First-principles data

With HSE06, we obtain for orthorhombic palladium disulfide (on the r2SCAN+rVV10 structure) a computed energy band gap of 0.87 eV. In the lab, it shows a band gap of 0.7 eV.
With HSE06, we obtain for InSb2Se (Pm) a computed energy band gap of 0.00 eV.
With r2SCAN, we obtain for MgLa2Zn3Al4 (P-4m2) a computed energy band gap of 0.00 eV.
Calculations on RhLiSe₂ (P3̄m1) with PBEsol yield a computed energy band gap of 0.37 eV.
With r2SCAN+D3(BJ), we obtain for Ga₃PdAgRhY₃ (P6̄) (+0.75% uniaxial strain along [11-20]) a computed energy band gap of 0.00 eV.
With PBEsol, we obtain for La2Ni4ZnGa3 (P-4m2) a computed energy band gap of 0.00 eV.
With HSE06, we obtain for InSe₂ (C2/m) a computed energy band gap of 0.86 eV.
With HSE06+D3, we obtain for Ge₂Sb₂Te₂S₃ (P3̄m1) (remark: without spin-orbit coupling) a computed energy band gap of 0.19 eV.